Calculated properties

## Bi1 Ce1 O1 S2 (space group P4/nmm), at a temperature of 300 K
r²SCAN+rVV10 results
remark: metallic, and in good metals electrons carry most of the heat; the lattice part leaves out scattering by electrons, so may be too high
lattice thermal conductivity: 3.1 W/m-K
lattice contribution to thermal conductivity in the isotopically pure limit: 3.1 W/m-K
phonon thermal conductivity κ_ph in grains of size 100 nm: 2.8 W/m-K
phonon thermal diffusivity D_ph: 1.7 mm²/s
heat capacity at constant volume (C_v): 1.76 MJ/(m³ K)
heat-capacity-weighted anharmonic linewidth (% of frequency): 4.9

## Co2 Rh1 V1 (space group P4/mmm)
r2SCAN meta-GGA results
L*: 86
a* value: -2
colour coordinate b*: 0.00
C* (CIELAB color): 2

## Cs2MnPdBr6 (space group Fm-3m)
r²SCAN+U+rVV10 results
T_C: 347 K
mean-field ordering temperature: 629 K
Curie–Weiss θ: -616 K
energy width of the spin-wave spectrum: 192 meV

## CmI₂Cl (space group C2/m)
r²SCAN+rVV10 shifted to the HSE06 gap results
index of refraction at 589 nm for light polarized 45° from the c-axis: 1.94
n_b(589 nm): 1.97
589 nm refractive index along an indicatrix axis inclined at 26° to a: 2.05

## C18H20N6O10 (space group C2)
r²SCAN+rVV10 results
E_above_hull: 353 meV per atom
atomisation energy per atom: 4.78 eV/atom
theoretical density: 1.62 g cm⁻³

## Au2 Sc1 Sn1 (space group Fm3̄m)
r2SCAN meta-GGA results
unscreened plasma frequency: 6.31 eV
RMS Fermi velocity: 9.36 ×10⁵ m/s
electrical resistivity times electron MFP: 11.7 ×10⁻¹⁶ Ω m²

## In1 Pd2 Tm1 (space group Fm3̄m)
r2SCAN meta-GGA results
real part of the dielectric constant at a wavelength of 633 nm: -8.6
imaginary part of the dielectric constant at a wavelength of 633 nm: 5.1

## Cs1 Ir1 K2 O4 (space group I4/mmm)
r2SCAN meta-GGA results
E(VB) − E(VB−1) in the spin channel of the valence-band maximum: 0.00 eV

## Dy1 Li1 Sn1 (space group P6₃mc), (101̄1) slab, half a layer of Li termination above Sn
r2SCAN meta-GGA results
workfunction: 3.41 eV

## Cr1 K1 O4 Sn1 (space group Pm)
r²SCAN+U results
electron density-of-states effective mass: 0.52 m0
N_c at 300 K: 9.4e+18 cm⁻³
CB1–CB2 separation within the CBM spin channel: 0.52 eV
hole effective mass: 7.5 m0
m_dh*: 14 m0
effective valence band density of states (300 K): 1.3e+21 cm⁻³

## Eu1 Ni2 Si2 (space group I4/mmm)
r2SCAN meta-GGA results
principal component of the electric field gradient at the europium site: -2.61 ×10²¹ V/m²
electric field gradient asymmetry η at the europium nucleus: 0.06
Eu quadrupolar coupling magnitude: 57.0 MHz
highest Eu NQR frequency: 17.1 MHz
principal component of the electric field gradient at the nickel site: -0.56 ×10²¹ V/m²
electric field gradient asymmetry η at the nickel nucleus: 0.09

## silica (space group P6₃22), -0.8% strain applied along the [0001] axis
r²SCAN+D4 results
volume per atom: 15.6 Å³/atom
expt.: unstrained SiO2 (P3221): volume 12.55 Å³/atom (diffraction)

## O5 Sn1 Zn4 (space group Immm)
AM05 results
near-Fermi-level density of states (DOS, window half-width ≈ 0.2 eV): 0.045 states/eV per atom

## Al1 Cu1 Pt1 Ti1 (space group F4̄3m)
r2SCAN meta-GGA results
theoretical density: 9.697 g cm⁻³
⟨d_NN⟩: 2.647 Å
unit-cell parameter a: 6.113 Å
⟨d⟩ from the Cu site to its 12 NNs: 2.783 Å

## SrMgIr2Si (space group P4/nmm)
r2SCAN meta-GGA results
ρ × λ (worst axis): 43.4 ×10⁻¹⁶ Ω m²

## Ag2Zn3Al7 (space group P2/m)
r2SCAN meta-GGA results
unscreened Drude plasma frequency ħω_p: 7.08 eV
lowest principal unscreened plasma frequency: 6.19 eV
energy of the lowest-lying plasmon: 13.58 eV
quasi-static Q_LSPR (−ε_1/ε_2) at 633 nm: 1.2
total solar absorptance of an opaque surface: 17 %
luminous transmittance T_lum for a 10 nm thin film: 10 %

## Ga1 Pd1 (space group P2₁3)
DFT-LDA results
heat of formation: -0.73 eV/atom
expt.: formation enthalpy -143 kJ/mol (by high-temperature direct synthesis calorimetry)

## Bi1 Ga1 O3 (space group Pmc2₁)
r2SCAN meta-GGA results
heat of formation: -1.67 eV/atom

## Am1 O4 Yb1 (space group R3̄m)
r2SCAN meta-GGA results
ρ × λ (worst axis): 564 ×10⁻¹⁶ Ω m²
spin polarization of the current: 100 %

## ordered YGe₀.₅Si₀.₅ (space group Pmc2₁)
r2SCAN meta-GGA results
volume per atom: 22.2 Å³/atom

## Ag3 Sb1 Se3 (space group P2₁/c)
HSE06 hybrid DFT results
calculated smallest direct band-gap energy E_g,dir: 1.92 eV
calculated energy gap including spin-orbit interaction: 1.76 eV
calculated smallest direct gap including spin–orbit coupling (SOC): 1.89 eV

## Ca1 Ga2 Zn5 (space group Immm)
r2SCAN meta-GGA results
λ at the reflectance dip: 560 nm
R at the reflectance dip: 54 %

## K2 O6 Si2 Zn1 (space group C222₁)
r2SCAN meta-GGA results
maximum phonon wavenumber: 1081 cm-1
ω_LO,max at Γ: 1079 cm-1
arithmetic mean of the phonon frequencies: 413 cm-1
equivalent Debye temperature for the first phonon frequency moment: 791 K
largest phonon band gap: 95 cm-1
ZPE: 76.7 meV per atom

## hexagonal FeSn (0001) on a trigonal CaI₂ (0001) substrate
r²SCAN+rVV10 results
closest atomic contact across the interface: 3.50 Å
interfacial dipole: 0.448 eV

## P1 Se4 Y1 (space group P1̄)
HSE06 hybrid DFT results
high-frequency dielectric constant: 5.78
refraction index: 2.40
birefringence: 0.334
normal-incidence reflectivity from ε_∞: 0.170
optical polarizability: 23.7 Å³ per formula unit

## Ni1 Pd8 V2 (space group C2/m)
r2SCAN meta-GGA results
Bader partial charge averaged over V sites: 1.22 e
Bader partial charge averaged over Ni sites: 0.34 e
Bader partial charge averaged over Pd sites: -0.35 e

## Ge2 La3 Si2 (space group C2/m)
r2SCAN meta-GGA results
unscreened Drude plasma frequency ħω_p: 2.98 eV
lowest principal unscreened plasma frequency: 2.41 eV
energy of the lowest-lying plasmon: 13.86 eV
total solar absorptance of an opaque surface: 49 %
luminous transmittance T_lum for a 10 nm thin film: 27 %
width of the hyperbolic frequency range: 0.00 eV

## Ba2Eu2BiSbO (space group I4mm)
r²SCAN+rVV10 results
unscreened plasma frequency: 0.51 eV
RMS Fermi velocity: 2.38 ×10⁵ m/s
electrical resistivity times electron MFP: 572 ×10⁻¹⁶ Ω m²
smallest principal plasma frequency: 0.33 eV
largest principal plasma frequency: 0.58 eV
ρλ product along the best axis: 489 ×10⁻¹⁶ Ω m²

## amorphous C28N27Si26B19 at 2.899 g/cm³
r²SCAN+rVV10 results
remark: a learned potential made the glass
Young's modulus (Y): 297.681 GPa
mean coordination number (MCN): 3.604
average bond distance: 1.696 Å
energy of formation from the elements: -0.312 eV/atom
hydrostatic pressure: 4.234 GPa

## Ca1 Pd6 Zr1 (space group P4/mmm)
r2SCAN meta-GGA results
unscreened Drude plasma frequency ħω_p: 4.02 eV
lowest principal unscreened plasma frequency: 3.97 eV
energy of the lowest-lying plasmon: 9.27 eV
total solar absorptance of an opaque surface: 47 %
luminous transmittance T_lum for a 10 nm thin film: 11 %
width of the hyperbolic frequency range: 0.00 eV

## SrGeP (space group P4/nmm)
r²SCAN+rVV10 results
d_NN(Ge–P): 2.24 Å
d_NN(Sr–P): 3.04 Å

## Al1 C1 O1 Sc1 (space group P6₃mc), vacant O site (Va_O)
HSE06 hybrid DFT results
E(2+/+) - E_VBM: 0.25 eV
E_CBM - E(2+/+): 1.93 eV
E(+/0) - E_VBM: 0.73 eV
E_CBM - E(+/0): 1.44 eV